| crystal | space group | method | net moment [μB/atom] | lab value |
|---|---|---|---|---|
| full-Heusler Co2FeSn | - | OFR2 | 1.47 | Co2FeSn (Fm-3m): saturation moment per atom 1.295 μB (film, 5 K, magnetometry) |
| V2CSe2 | P-3m1 | r²SCAN+rVV10 | 0.00 | - |